We ran PET-OMat-S (machine-learned potential) on CuAu<sub>3</sub> (#221) (biaxial ε<sub>∥</sub> = -2%, (110) plane) and found that its V/N is 16.3 A^3/atom. When unstrained CuAu3 (Pm-3m) is measured, the volume is 15.76 Å³/atom (diffraction).
We ran r²SCAN on In<sub>8</sub>NiLa<sub>2</sub> (#123) and found that its elastic stiffness constant C<sub>11</sub> is 106 GPa, its elastic stiffness constant C<sub>12</sub> is 38.5 GPa, its elastic stiffness constant C<sub>13</sub> is 38.6 GPa, its elastic stiffness constant C<sub>33</sub> is 108 GPa, its elastic stiffness constant C<sub>44</sub> is 24.8 GPa and its elastic stiffness constant C<sub>66</sub> is 39.1 GPa.
We ran r²SCAN on Cs<sub>3</sub>AgP<sub>2</sub>O<sub>8</sub> (#12) and found that its electron occupation of the 2p subshell per oxygen atom is 5.0 and its centroid of the occupied O 2p PDOS (E<sub>VBM</sub> = 0) is -2.35 eV.
We ran r²SCAN on YTaON2 (P1) and found that its calculated minimum direct band gap is 2.24 eV and its calculated band gap including spin-orbit coupling is 2.15 eV. Measurements on YTaON2 (alloy, Pnma) find a band gap of 2.1 eV (diffuse reflectance).
When BaMo<sub>2</sub>O<sub>12</sub>P<sub>2</sub> (#14) (at T = 600 K) is calculated with r²SCAN, the cutoff frequency for 50% of the phonon heat transport is 55 cm^-1 and the cutoff frequency for 90% of the phonon heat transport is 319 cm^-1.
We ran r²SCAN+rVV10 on rock-salt YBi (Fm-3m) and found that its electron occupation of the 4d subshell per yttrium atom is 1.9, its electron occupation of the 6s subshell per bismuth atom is 1.6, its E<sub>F</sub>-referenced center of mass of the occupied Bi 6s partial DOS is -10.85 eV, its electron occupation of the 6p subshell per bismuth atom is 3.9 and its E<sub>F</sub>-referenced center of mass of the occupied Bi 6p partial DOS is -2.33 eV.
When columbite-type magnesium metavanadate (#60) is calculated with r²SCAN, the average Bader charge of Mg is 1.78 e, the average Bader charge of V is 2.35 e and the average Bader charge of O is -1.08 e.
We ran r²SCAN on BeNaB<sub>3</sub>O<sub>6</sub> (#33) and found that its G is 17.6 GPa, its Young's modulus is 43.7 GPa, its Poisson coefficient is 0.25, its theoretical density is 2.25 g/cm3, its bulk modulus is 27.6 GPa and its universal anisotropy index A^U is 4.8.
When V<sub>Mg</sub> in GaMg<sub>2</sub>CuS<sub>4</sub> (#121) is calculated with HSE, the (2+/0) CTL above the VBM is 0.09 eV, the (2+/0) CTL below the CBM is 2.86 eV, the (0/-) CTL above the VBM is 0.58 eV, the (0/-) CTL below the CBM is 2.38 eV, the (-/2-) CTL above the VBM is 1.20 eV and the (-/2-) CTL below the CBM is 1.76 eV.
We ran r²SCAN + SOC on p-type carriers in monoclinic potassium hexachlorotellurate and found that its 600 K Seebeck coefficient when doped to 1e+18 carriers per cubic centimeter is 744 uV/K, its 600 K Seebeck coefficient when doped to 1e+19 carriers per cubic centimeter is 546 uV/K, its 600 K Seebeck coefficient when doped to 1e+20 carriers per cubic centimeter is 348 uV/K and its 600 K Seebeck coefficient when doped to 1e+21 carriers per cubic centimeter is 152 uV/K.
We ran DFT-LDA on the (11-20) surface of UCu2P2 (P-3m1) (7.7 Å film) and found that its magnetic moment per atom is 0.40 μB/atom.
We ran r²SCAN+U on K<sub>2</sub>FeH<sub>3</sub>P<sub>2</sub>O<sub>8</sub>F<sub>2</sub> (#4) and found that its CBM effective mass is 33.00 mₑ.
We ran MACE-MPA-0 (machine-learned potential) on Al<sub>3</sub>Ir<sub>2</sub>Mg (#123) (remark: without LO-TO splitting) and found that its maximum zone-center phonon frequency (no LO-TO splitting) is 342 cm^-1.
When Al<sub>6</sub>Si<sub>5</sub> (#167) ((0001) in-plane biaxial strain of -2.4%, no out-of-plane cell relaxation) is calculated with HSE, the calculated smallest valence-to-conduction band gap at the same k-point is 1.376 eV, the energy relative to the unstrained structure is 14.05 meV/atom and the mean biaxial stress (tension positive) is -5.120 GPa.
When BeCdSe<sub>2</sub> (#33) is calculated with AMSET (on r²SCAN's bands), the electron drift mobility in the photodiode is 208.0 cm2/V·s and the mobility μ<sub>p</sub> of holes in the photodiode material is 26.3 cm2/V·s.
We ran GGA-PBEsol on GaSbSe3 (Cc) and found that its CBM effective mass is 0.39 mₑ.